Simulation summary

According to DFT (r2SCAN), a-FeCrB (atomic ratio Fe:Cr:B = 63:27:10) (remark: a learned potential made the glass) has a density of 7.17 g/cm³. At the r2SCAN+rVV10 level, triclinic C7H9N2NaO6 [P-1] shows an energy above hull of 259 meV/atom, a cohesive energy of 4.70 eV/atom and a density of 1.75 g/cm³. At the DFT (r2SCAN) level, trigonal Ra3CaPb2O6 [P-3m1] shows an electrons per atom (filled shells, Pb 6s) of 1.5, a band centre from the valence band top (filled shells, Pb 6s) of -6.10 eV, an electrons per atom (filled shells, Pb 6p) of 1.5, a band centre from the valence band top (filled shells, Pb 6p) of -2.03 eV, an electrons per atom (filled shells, O 2p) of 5.2 and a band centre from the valence band top (filled shells, O 2p) of -1.32 eV. According to PET-MAD-S 1.6 (machine-learned potential), tetragonal PoAlGaSe4 [I-4] (remark: without LO-TO splitting) has a top optical phonon of 384 cm-1. At the PET-MAD-S 1.6 (machine-learned potential) level, tetragonal Y6Ru4ZnCd [P4/mmm] (-0.75% strain applied along the [001] axis) shows a volume of 21.0 Å³/atom. At the DFT (r2SCAN) level, monoclinic Au4In2Bi [C2/c] shows an electrons per atom (filled shells, Au 5d) of 9.7, a band centre from the Fermi level (filled shells, Au 5d) of -4.66 eV, an electrons per atom (filled shells, In 5s) of 1.4, a band centre from the Fermi level (filled shells, In 5s) of -5.29 eV, an electrons per atom (filled shells, In 5p) of 2.0 and a band centre from the Fermi level (filled shells, In 5p) of -3.86 eV. At the r2SCAN with HSE06 band edges level, c-BN(110) with a V overlayer (remark: this method failed its lab check) shows an electron barrier of 2.99 eV and a hole barrier of 2.79 eV. At the DFT (r2SCAN) level, tetragonal Ba2MgAg4Ge3 [P-4m2] shows an energy of formation of -0.30 eV/atom. According to DFT (r2SCAN), monoclinic Ca2V2O7(O2) [C2/c] has a rms displacement along one axis at 0 K (Ca) of 0.052 Å, a rms displacement along one axis at 0 K (V) of 0.041 Å and a rms displacement along one axis at 0 K (O) of 0.078 Å. According to r2SCAN+rVV10, CdI2-type hafnium diselenide has a theoretical band gap of 0.79 eV. In experiments on it, the band gap is 1.13 eV (CdI2 type, indirect, optical absorption). According to Eliashberg theory (on r2SCAN's linear response, with PBEsol's spin-orbit correction), cubic TiW3 [Fm-3m] has a Sommerfeld coefficient γ in r2SCAN, with any correction for spin-orbit coupling of 10.48 mJ/(mol K²), a superconducting temperature by anisotropic Eliashberg theory in r2SCAN, with any correction for spin-orbit coupling of 0.2 K, an electron-phonon coupling λ of 0.37, a superconducting temperature by isotropic Eliashberg theory in r2SCAN, with any correction for spin-orbit coupling of 0.2 K, a London penetration depth without defects in r2SCAN, with any correction for spin-orbit coupling of 32 nm and a coherence length without defects in r2SCAN, with any correction for spin-orbit coupling of 3858 nm. According to DFT (r2SCAN), monoclinic K2Na2Sm4Nb2O13 [C2/c] has an elastic constant (C11) of 136 GPa, an elastic constant (C12) of 53.7 GPa, an elastic constant (C13) of 64.0 GPa, an elastic constant (C22) of 207 GPa, an elastic constant (C23) of 50.9 GPa and an elastic constant (C33) of 170 GPa. According to r2SCAN+rVV10 with HSE06 band edges, I vacancy in BiI3 [P-31m] (in equilibrium with the phases into which the crystal would decompose) (remark: further charges may be stable) has a formation energy with Fermi level at valence band top (charge +1) of -0.44 eV, a formation energy with Fermi level at valence band top (charge 0) of 1.21 eV and a formation energy with Fermi level at valence band top (charge -1) of 2.82 eV. At the r2SCAN+rVV10 level, triclinic Rb3H2I3 [P-1] shows a distance to the next valence band of 0.03 eV. According to r2SCANh, zircon-type dysprosium vanadate has a bulk modulus of 148 GPa. In the lab, it shows a bulk modulus of 118 GPa (powder, high-pressure X-ray diffraction in boron nitride). At the DFT (r2SCAN) level, Ca4AlSn3 [Pmm2] shows a states at Fermi level with spin-orbit coupling of 0.25 per eV per atom. According to r2SCAN with HSE06 band edges, Al incorporated on the Si sublattice (Al_Si) in orthorhombic distrontium silicide [Pnma] has a transition level above valence band (+1/0) of 0.21 eV, a transition level below conduction band (+1/0) of 0.60 eV, a transition level above valence band (0/-1) of 0.60 eV and a transition level below conduction band (0/-1) of 0.22 eV. According to DFT (r2SCAN), the (103) surface of AgCd2BS4 [I-42m] has a surface energy of 0.43 J/m2. At the r2SCAN+rVV10 level, P63/mmc MoTe2(0001) on F-43m InP(100) shows a work of separation of 0.33 J/m², a shortest distance across of 3.19 Å and an interface dipole of -0.34 eV. At the hybrid DFT (HSE06) level, tetragonal SrCoZnP [P4/nmm] shows a theoretical band gap of 0.00 eV. At the r2SCAN with HSE06 band edges level, the Cd vacancy (V_Cd) in cubic ordered Cd0.25Zn0.75Se [P-43m] (remark: further charges may be stable) shows an emission width at 300 K (electron capture at charge -1) of 0.37 eV. According to r2SCAN+rVV10, triclinic C12H15N5O8 [P-1] has an electron density of states mass of 5.4 m_e, an effective density of conduction states at 300 K of 3.1e+20 per cm³, a distance to the next conduction band of 0.02 eV, a hole mass of 9.0 m_e, a hole density of states mass of 7.4 m_e and an effective density of valence states at 300 K of 5.1e+20 per cm³. At the r2SCAN+rVV10 level, orthorhombic RaCaMgAs2 [Cmc21] shows a volume of 28.9 Å³/atom. According to r2SCAN+rVV10, 1T-vanadium disulfide has an energy of formation of -1.04 eV/atom.